First-principles data

| crystal | space group | functional | linear thermal expansion coefficient α_a at 300 K [ppm/K] | thermal expansion coefficient along the b axis at 300 K [ppm/K] | axial thermal expansivity α_c at 300 K [ppm/K] | measured |
|---|---|---|---|---|---|---|
| NiAs-type chromium(II) telluride | #194 | r2SCAN meta-GGA | 11.8 | 11.8 | 24.0 | linear thermal expansion coefficient -9.6 10⁻⁶/K (280 to 340 K, variable-temperature X-ray diffraction) |
| Nb7B6C3 | #65 | r2SCAN meta-GGA | 4.3 | 5.6 | 7.2 | - |
| Pb4ZrTi3O12 | I4mm | r2SCAN meta-GGA | 14.3 | 14.3 | -20.0 | - |
| alpha-Ga2O3 | R-3c | r2SCAN meta-GGA | 6.3 | 6.3 | 8.6 | linear thermal expansion coefficient 9.347 10⁻⁶/K (along c, 273 K, constant), linear thermal expansion coefficient 11 10⁻⁶/K (α (corundum), powder, along c) |
| CoFeP | #62 | r2SCAN meta-GGA | 30.0 | 5.2 | 8.7 | - |
| sapphire (aluminum(III) oxide) | - | r2SCAN meta-GGA | 5.3 | 5.3 | 6.2 | linear thermal expansion coefficient 7.5 10⁻⁶/K (α, single crystal, in the basal plane, 298 to 573 K), linear thermal expansion coefficient 8.5 10⁻⁶/K (α, along c) |
| Ag2SrSi2 | #139 | r2SCAN meta-GGA | 22.0 | 22.0 | 6.5 | - |
| 1T-hafnium(IV) selenide | - | r2SCAN+rVV10 | 9.9 | 9.9 | 18.8 | - |